DFT results

Fe3Co2Ir3 in Pmmm by r2SCAN => G-modulus 75.4 GPa, Young modulus 204 GPa, Poisson's ratio ν 0.35, ρ 13.7 g/cc, K 234 GPa, universal anisotropy index A^U 5.7
LaCr2Si2C in P4/mmm, (001) surface, ending in La over Si by r2SCAN => work function 2.69 eV
Li(O2)4 in R-3m, (21-31) surface, ending in half a plane of O over half a plane of O and 2 O by r2SCAN+rVV10 => work function 4.82 eV
ScZr6Fe2 in No. 12 by r2SCAN => Drude plasma energy ħΩ_p 2.54 eV, vF,rms 2.47 ×10⁵ m/s, interconnect figure of merit ρλ 20.4 ×10⁻¹⁶ Ω m², lowest free-carrier plasma energy 1.65 eV, maximum plasma energy ħω_p 3.36 eV, best-axis ρλ 12.4 ×10⁻¹⁶ Ω m²
Sc3GaTe6 in No. 36, H interstitial, in the growth that favours it most by r2SCAN+rVV10 with HSE06 band edges => formation energy (EF = Eg/2) 1.14 eV
AcMg2NbN4 in Pmn21 by r2SCAN => mean Bader atomic volume of magnesium 5.5 Å³, mean Bader atomic volume of actinium 23.9 Å³, mean Bader atomic volume of niobium 12.0 Å³, mean Bader atomic volume of nitrogen 19.1 Å³
CaFeIrGe2 in No. 119 by r2SCAN => Fe spin moment magnitude (with SOC) 2.66 μ_B
SrGeN in No. 129 by r2SCAN => reflectivity at 450 nm 27 %, reflectivity at 550 nm 61 %, reflectivity at 633 nm 64 %, reflectivity at 650 nm 64 %
MnGa2TeO8 in No. 65 by r2SCAN+U => maximum sphere-projected spin moment 2.61 μ_B
Y6CoO12 in No. 148 by r2SCAN => magnetization M 0.16 μ_B/atom
Sr2Rh4SnBi3 in No. 115 by r2SCAN => mean Bader atomic volume of strontium 19.5 Å³, mean Bader atomic volume of rhodium 23.5 Å³, mean Bader atomic volume of tin 23.0 Å³, mean Bader atomic volume of bismuth 26.5 Å³
Al2BP2As in No. 156, -0.5% biaxial strain in the (10-10) plane by r2SCAN => lowest q = 0 optical phonon frequency ν_opt (minus sign if imaginary) 95.71 cm-1, orientation-averaged phonon thermal conductivity at 300 K 46.88 W m⁻¹ K⁻¹, 300 K lattice thermal conductivity (LTC) transverse to the c axis 50.47 W m⁻¹ K⁻¹, κL,c(300 K) 39.71 W m⁻¹ K⁻¹, isotropic average of the lattice thermal conductivity tensor at 300 K in the absence of isotopic disorder 47.23 W m⁻¹ K⁻¹
K2SrSnTe4 in No. 121 by r2SCAN+rVV10 => E above hull 25 meV/atom, cohesive energy per atom 3.27 eV per atom, ρ 4.61 g/cc, heat of formation with spin-orbit effects included -1.110 eV per atom
TaNb2Mn3 in No. 123, (100) facet, a half layer of Mn termination above TaNb2 by r2SCAN => work function 3.96 eV
BeSiN2 in No. 29 by r2SCAN => V/N 8.6 Å³ per atom; vs lab value: BeSiN2 (Pna21): volume = 8.36 Å³/atom (diffraction)
Mg2GeSiO6 in No. 14 by PBEsol => transverse elastic wave velocity in the polycrystal 5.456 km s⁻¹, θD^el 875.1 K
Yb2(C2O4)(HPO3)2·4H2O in No. 2 by r2SCAN => bandgap pressure coefficient αP 38.3 meV/GPa, calculated ∂Eg/∂(ln V) -1.74 eV, calculated change in the smallest direct energy gap per unit volumetric strain -1.74 eV, slope of ln(magnetic moment) vs. ln(volume) 0.02, K 45.3 GPa
amorphous Hf2Si2O5N2, interstitial Ag by HSE06 (remark: this method failed its lab check in oxides; a learned potential made the glass; the carrier often lies away from the defect) => σ[ε(+2/+1)] over sites, level referenced to the VBM 0.19 eV
L12 VPd3, +1.5% uniaxial strain along [111] by MEAM (force field) (remark: not the ground state) => energy difference ΔE with respect to the unstrained lattice 2.418 meV/atom, uniaxial stress (tension positive) 3.558 GPa
BaBr3 in No. 11 by r2SCAN+rVV10 => NN Br–Br separation 2.85 Å, closest Ba–Br contact distance 3.21 Å
GaAlTeO6 in No. 102 by r2SCAN => √⟨u_c²⟩ of O at 298 K 0.058 Å, root mean square atomic displacement (O, ⊥ c, 298 K) 0.068 Å
Sr2PdZn4Ga3 in No. 115 by r2SCAN => spectral width of the indefinite-permittivity range 0.00 eV, average interband contribution to Im(ε) in the 800–2500 nm range 38
non-crystalline Hf0.77Si0.15Zr0.08O0.959N0.694 by r2SCAN+rVV10 (remark: a learned potential made the glass; this method failed its lab check; its conductivities tend to be low) => kAF (T = 300 K) 0.751 W m⁻¹ K⁻¹, Dth at 300 K 0.314 mm²/s
YGa in No. 63, +2% uniaxial strain along [100] by HSE12s => V/N 24.4 Å³ per atom; vs lab value: unstrained YGa (Cmcm): volume = 23.79 Å³/atom (diffraction)